First-principles data

KLaSn2O6 (P4/mmm), -2.4% axial strain in the [100] direction by vdW-DF-cx => computed band gap 0.98 eV
rock-salt yttrium nitride (Fm-3m), -1.5% (111) biaxial strain by BEEF-vdW => computed minimum direct band gap 0.602 eV [lab value: unstrained YN (Fm-3m): smallest direct gap = 1.45 eV (powder, optical absorption edge)]
Na3Tl3HgBr8 (R-3m) by r2SCAN+rVV10 => in-plane electron effective mass m*_ab 0.69 m₀, c-axis electron effective mass 1.3 m₀
Ti2Se (P63/mmc) by DFT-PBEsol => lowest zone-center optical phonon frequency (negative if imaginary) 97.43 cm-1